[r2SCAN+U] Al1 F6 Fr1 Ni1 (Imma, orthorhombic), temperature: 300 K: median free path (heat carriers) = 3.4 nm, median speed (heat carriers) = 1.9 km/s, median lifetime (heat carriers) = 1.8 ps
[DD-r2SCANH with spin-orbit coupling] Al2 Be1 Hf1 N4 (Pc, monoclinic): excess of the least direct gap over the band gap by DD-r2SCANH = 0.00 eV
[r²SCAN] RuAl5 (P-62m): plasma frequency = 4.15 eV, rms Fermi velocity = 4.95 ×10⁵ m/s, resistivity times mean free path = 15.6 ×10⁻¹⁶ Ω m², lowest plasma frequency = 3.97 eV, highest plasma frequency = 4.48 eV, resistivity times mean free path along best axis = 12.2 ×10⁻¹⁶ Ω m²
[r²SCAN] As2 Ba2 Cd1 (Ibam, orthorhombic), +4.5% [001]/[010] shear strain: energy relative to the unstrained cell = 3.186 meV/atom, shear stress = 0.689 GPa
[r²SCAN] Hf1 Mo1 Si4 Ti2 (Pm, monoclinic): density of states within about 0.2 eV of the Fermi level = 0.489 states/eV per atom
[PBEsol] Ge1 O6 V2 (C2/m, monoclinic): formation energy = -2.1 eV per atom
[r²SCAN] UAuGa (P63/mmc): volume = 20 Å³ per atom
[HSE12s] Ga1 Ir2 Zr1 (I4/mmm, tetragonal), keeping the TiIr2Ga lattice: calculated band gap = 0.0 eV
[r2SCAN+U] Co1 O4 V1 (Cmcm, orthorhombic), temperature: 300 K: frequency below which heat is carried (50%) = 100 cm-1, frequency below which heat is carried (90%) = 266 cm-1
[r²SCAN] In1 Rb1 S4 Sc2 (P-6m2, hexagonal): volume = 23 Å³ per atom
[HSE06 with spin–orbit coupling] C6H4CuN5 (P-1), electrons (remark: The electrons are so heavy that they may hop rather than move in bands, which the calculation assumes): Seebeck coefficient at 300 K (doping 1e+18 per cm³) = -717 μV/K, Seebeck coefficient at 300 K (doping 1e+19 per cm³) = -518 μV/K, Seebeck coefficient at 300 K (doping 1e+20 per cm³) = -320 μV/K, Seebeck coefficient at 300 K (doping 1e+21 per cm³) = -126 μV/K
[HSE06] antiferrodistortive SrTiO3: calculated least direct gap = 3.39 eV, calculated band gap with spin-orbit coupling = 3.37 eV [experimental value: band gap = 3.2 eV (single crystal, 4.2 K, spectroscopic ellipsometry), band gap = 3.25 eV (perovskite, single crystal, 8 K, time-gated photoluminescence)]
[r2SCAN+U] Mn1 O4 Pd1 (P2_1/c, monoclinic): shear modulus = 116 GPa, Young's modulus = 296 GPa, Poisson ratio = 0.27, density = 6.33 g/cm³, hydrostatic bulk modulus = 216 GPa, universal anisotropy index = 1.2
[HSE06] TlZn2NpBr8 (R-3): calculated band gap = 3.8 eV
[HSE06] Ni1 Ru3 (Imm2, orthorhombic): density of states within about 0.2 eV of the Fermi level = 0.658 states/eV per atom, mean Fermi velocity = 5.070 10⁵ m/s, shear modulus (Hill average) = 154.3 GPa, Young's modulus (Hill average) = 399.4 GPa, Poisson's ratio (Hill average) = 0.294, longitudinal speed of sound in a polycrystal = 6.666 km/s
[r²SCAN] Ge1 Hf2 Si2 (P4/mbm, tetragonal): density of states within about 0.2 eV of the Fermi level = 0.643 states/eV per atom
[PET-OMAD-S (machine-learned potential)] BaSr3Zr4O12 (P-42m), +1% biaxial strain in the (001) plane: energy relative to the unstrained cell = 2.343 meV/atom, mean in-plane stress, positive in tension = 2.670 GPa
[HSE06 with spin–orbit coupling] As3 Mg2 P1 Sn2 (C2, monoclinic): undoped Seebeck coefficient (best conducting, 900 K) = -442 μV/K, undoped Seebeck coefficient (second, 900 K) = -542 μV/K, undoped Seebeck coefficient (third, 900 K) = -596 μV/K
[HSE06] As2 K1 Mg4 P1 (P4/mmm, tetragonal): lattice constant a = 4.389 Å, lattice constant c = 10.29 Å, density = 2.655 g/cm³, mean distance to the nearest neighbour = 2.757 Å, shortest distance from Mg to its first shell of neighbours = 2.592 Å, longest distance from Mg to its first shell of neighbours = 2.733 Å
[r²SCAN] Y2Ni2In (P4/mbm), (110) surface, ending in half a plane of In over Y: surface energy = 1.4 J/m²
[r2SCAN with HSE06 band edges] GaVO4 (C2/m), Si on V's site: unpaired electrons (charge 0) = 1, unpaired electrons (charge -1) = 0.00
[r²SCAN] argyrodite-type Ag7AsS6: energy above hull = 0.0 meV/atom, cohesive energy = 3.06 eV/atom, density = 5.85 g/cm³ [experimental value: density = 5.96 g/cm³ (billingsleyite)]
[r²SCAN] Al6 Ga2 Ni1 (Immm, orthorhombic): mean Bader basin volume (Ni) = 31.7 Å³, mean Bader basin volume (Ga) = 30.6 Å³, mean Bader basin volume (Al) = 10.2 Å³
[PBEsol] Er2 S1 Te1 (R-3m, rhombohedral): density = 8.374 g/cm³, mean distance to the nearest neighbour = 2.845 Å, lattice constant a = 4.074 Å, lattice constant c = 20.45 Å, mean distance from the Er site to its 3 nearest neighbours = 2.781 Å